DFT results

r2SCAN meta-GGA gives monoclinic Ba2B2O5 (barium pyroborate) (P21/c, monoclinic) a first-order pressure coefficient of the electronic gap of 80.2 meV/GPa, a theoretical volumetric deformation potential of the energy gap of -4.90 eV, a theoretical dE_g^dir/d ln V of -4.91 eV and a B of 61.1 GPa.

r2SCAN meta-GGA predicts that trigonal Sn2Li4Na3 (P-3m1, trigonal) has a VLT (10 nm film) of 55 %, a width of the photon-energy range with hyperbolic dispersion of 0.23 eV and an average interband dielectric loss factor ε″ over the 800–2500 nm band of 11.

HSE06 hybrid DFT gives xenotime-type lanthanum phosphate a theoretical direct band gap of 7.29 eV and a theoretical E_g (with SOC) of 7.30 eV. Experimentally, LaPO4 (P21/c) has a band gap of 8.7 eV and an optical gap of 8.0 eV (host exciton creation energy near 10 K).

PBE0 gives a vacancy of O next to a vacancy of O in monoclinic HfO2 (P21/c) an E(−2/−3) - E_VBM of 6.02 eV.

G₀W₀@r2SCAN predicts that rhombohedral Al4Ge (R-3m, rhombohedral) has a G0W0 electron lifetime at 2 eV of 13.2 fs, an electron inelastic mean free path λ at 2 eV in the G0W0 approximation of 18.2 nm, an electron inelastic mean free path λ at 5 eV in the G0W0 approximation of 3.9 nm, a hot-hole lifetime at 2 eV (G0W0) of 17.1 fs and an inelastic scattering length of holes at 2 eV in the G0W0 approximation of 22.7 nm.

r2SCAN meta-GGA predicts that tetragonal In2BeS4 (I-42m, tetragonal) (temp. 300 K) has a frequency at which the normalised accumulated lattice thermal conductivity for 100 nm crystallites reaches 50% of 54 1/cm and a frequency at which the normalised accumulated lattice thermal conductivity for 100 nm crystallites reaches 90% of 93 1/cm.

r2SCAN+U+rVV10 predicts that KBaVCl6 (P-31c) has a Bader volume averaged over K sites of 21.5 Å^3, a Bader volume averaged over Ba sites of 28.8 Å^3, a Bader volume averaged over V sites of 9.3 Å^3 and a Bader volume averaged over Cl sites of 33.6 Å^3.

r2SCAN meta-GGA gives a neutral N interstitial in Ta4Rh3 (P6/mmm) (28-atom cell) (remark: doubtful: the average over energy may be far from the value at the Fermi level itself, and can even change the other way) a N(E) within ~0.4 eV of E_F of 0.619 states/eV per atom.

r2SCAN + SOC predicts that holes in the valence band of orthorhombic NbCuS3 (Pnma, orthorhombic) (remark: The undoped crystal's own electrons and holes change the coefficient by 10 μV/K or more up to 10¹⁹ per cm³ at 600 K and up to 10²⁰ at 900 K, and the second set's often at heavier doping and lower temperature too. Those values hang on the gap, and on giving electrons and holes the same relaxation time. r2SCAN usually makes a gap too narrow) has a maximum power factor divided by relaxation time at 300 K of 11 ×10¹⁰ W/(m K² s), a maximum power factor divided by relaxation time at 600 K of 27 ×10¹⁰ W/(m K² s) and a maximum power factor divided by relaxation time at 900 K of 40 ×10¹⁰ W/(m K² s).

r2SCAN+rVV10 gives triclinic C5H7N3O2 (P-1, triclinic) a shear modulus of elasticity of 8.3 GPa, an elastic modulus (E) of 21.4 GPa, a transverse contraction ratio of 0.29, a density of 1.59 g/cc, a B of 15.2 GPa and a universal anisotropy index A^U of 4.3.

HSE06 hybrid DFT predicts that monoclinic UMnTl2Te4 (P2/m, monoclinic) has a theoretical direct band gap of 0.94 eV.

HSE06 hybrid DFT predicts that rhombohedral AlBePTe (R3m, rhombohedral) has a formation energy per atom of -0.60 eV atom⁻¹.

r2SCAN meta-GGA predicts that tetragonal AgO (silver(II) oxide) (P42/mmc, tetragonal) has a V_zz at the Ag nucleus of 10.7 ×10²¹ V/m², an EFG asymmetry parameter η at the Ag site of 0.41, a V_zz at the O nucleus of -0.61 ×10²¹ V/m², an EFG asymmetry parameter η at the O site of 0.00, a magnitude of e²qQ/h at the O site of 0.375 MHz and a highest zero-field quadrupole resonance frequency of the O nuclei of 0.113 MHz.

HSE06 + SOC predicts that conduction-band electrons in monoclinic MgCa2Li4Si2N6 (C2/m, monoclinic) has a Seebeck coefficient at 900 K and a carrier concentration of 1e+18 cm⁻³ of -688 μV K⁻¹, a Seebeck coefficient at 900 K and a carrier concentration of 1e+19 cm⁻³ of -491 μV K⁻¹, a Seebeck coefficient at 900 K and a carrier concentration of 1e+20 cm⁻³ of -299 μV K⁻¹ and a Seebeck coefficient at 900 K and a carrier concentration of 1e+21 cm⁻³ of -147 μV K⁻¹.

r2SCAN shifted to the HSE06 gap gives orthorhombic SnZnRb2 (Cmcm, orthorhombic) a n (E ∥ a, λ = 589 nm) of 3.53, a refractive index n along [010] at λ = 589 nm of 5.20 and a refractive index along the c axis at 589 nm of 3.98.

r2SCAN+rVV10 with HSE06 band edges gives a cubic GaP(110)/orthorhombic Y3TaO7(100) stack a valence-band offset (GaP minus Y3TaO7) of 2.11 eV and a conduction-band offset (GaP minus Y3TaO7) of -0.748 eV.

r2SCAN meta-GGA gives tetragonal CuPt2Fe (I4/mmm, tetragonal) a magnetization M of 1.01 μB per atom.

r2SCAN+D3(BJ) gives a two-dimensional crystal of monoclinic PtSnS3Se (Cm, monoclinic) (N = 3 layers) an average nearest-neighbor distance ⟨d_NN⟩ of 2.457 angstrom, a vertical distance between the top and bottom atoms of 14.65 angstrom and an average spacing between adjacent layers of 5.758 angstrom.

HSE06 + SOC gives the ZnO/Zn0.8125Mg0.1875O heterojunction on a (0001) Mg0.3125Zn0.6875O substrate (remark: this method failed a lab check: barrier for holes) a valence-band offset (ZnO minus Zn0.8125Mg0.1875O) of 0.140 eV.

HSE12 gives PdSiSe (Pca21) (on the lattice of PdSiS) a theoretical smallest valence-to-conduction band gap at the same k-point of 1.453 eV.

HSE06 hybrid DFT predicts that hexagonal LiSrSb (P63/mmc, hexagonal) has a theoretical smallest valence-to-conduction band gap at the same k-point of 1.806 eV, a hole effective mass m_h* harmonically averaged over directions of 0.221 m0, a Hill-averaged shear modulus G_H of 29.27 GPa, a Young's modulus (Voigt–Reuss–Hill average) of 68.82 GPa, an elastic stiffness constant C11 of 83.73 GPa and an elastic stiffness constant C12 of 14.87 GPa.

r2SCAN meta-GGA gives the (10-14) surface of BaTi4(PO4)6 (R-3) (ending in Ti2O4 over O) a filled surface-state level above E_v of 0.68 eV, an energy of the lowest unoccupied surface state below the CBM of 0.11 eV and a direction-averaged surface stress (tensile positive) of 0.7 N/m.

HSE06+D3 predicts that hexagonal CrS2 (chromium disulfide) (P63/mmc, hexagonal) (NM calculation) has a formation energy per atom of -0.43 eV atom⁻¹.

r2SCAN meta-GGA predicts that orthorhombic PtSrO3 (Cmcm, orthorhombic) (remark: without LO-TO splitting) has a maximum zone-center phonon frequency (no LO-TO splitting) of 635 1/cm.

r2SCAN+rVV10 gives rhombohedral CrMn3S8 (R-3m, rhombohedral) a formation energy per atom of -0.79 eV atom⁻¹.

r2SCAN+U and HSE06 predicts that triclinic CrVP2O8F2 (P-1, triclinic) has a wavenumber ν̃ of the most intense IR line of 818 1/cm, an intensity of the strongest IR band of 5070 km/mol, a total infrared absorption intensity of 21358 km/mol and a highest polar longitudinal optical phonon frequency of 1243 1/cm.

r2SCAN+rVV10 gives CH4O2N2 (P212121) an E_above_hull of 133 meV/atom, a cohesive energy of the solid of 4.23 eV atom⁻¹ and a density of 1.77 g/cc.

r2SCAN+rVV10 predicts that the (010) surface of CaAuIn2 (Cmcm) has a work function of 3.29 eV.

r2SCAN+rVV10 gives Ag2AsPSe4 (P1) a C44 of 16.2 GPa, a C55 of 18.5 GPa, a C66 of 8.3 GPa, a C14 of 2.6 GPa, a C15 of 2.0 GPa and a C16 of -2.7 GPa.

AFQMC on the volume (against r2SCAN) gives Sr3BiN (Pm-3m) an AFQMC volume correction of -1.2 %.

PET-OMat-S (machine-learned potential) gives rhombohedral InYSe2 (R3m, rhombohedral) a minimum optical phonon frequency ω_min at the Γ point (imaginary modes negative) of 42.98 1/cm.

r2SCAN meta-GGA gives tetragonal RhZr4Si (I422, tetragonal) a ħω_p (intraband, unscreened) of 2.72 eV, a smallest eigenvalue of the unscreened plasma frequency tensor of 1.87 eV, an energy of the lowest-lying plasmon of 17.30 eV, a plasmonic quality factor −ε_1/ε_2 at 633 nm of 0.45, a solar absorptivity of the opaque material of 37 % and a VLT (10 nm film) of 26 %.